Simulation summary

| Crystal | Space group | Functional | Remark | Result | lab value |
|---|---|---|---|---|---|
| tetragonal dimolybdenum boride | I4/mcm | rev-vdW-DF2 | - | calculated band gap 0.00 eV | band gap = 0 eV (a metal, no gap) |
| Cu₂Se₂TeZr | C2/m | r2SCAN | - | distance to the next valence band 0.44 eV | - |
| Bi₄Pt₂Rh | C2/m | PET-MAD-S 1.6 (machine-learned potential) | - | volume 24.4 Å³/atom | - |
| TiGe2 on ZnTe(001) | - | r2SCAN with HSE06 band edges | this method failed a lab check: a barrier's change between two contacts on one III–V crystal; this method failed a lab check: a barrier's change between two nitrides or other such compounds on Si or Ge | electron barrier 1.21 eV; hole barrier 0.75 eV | - |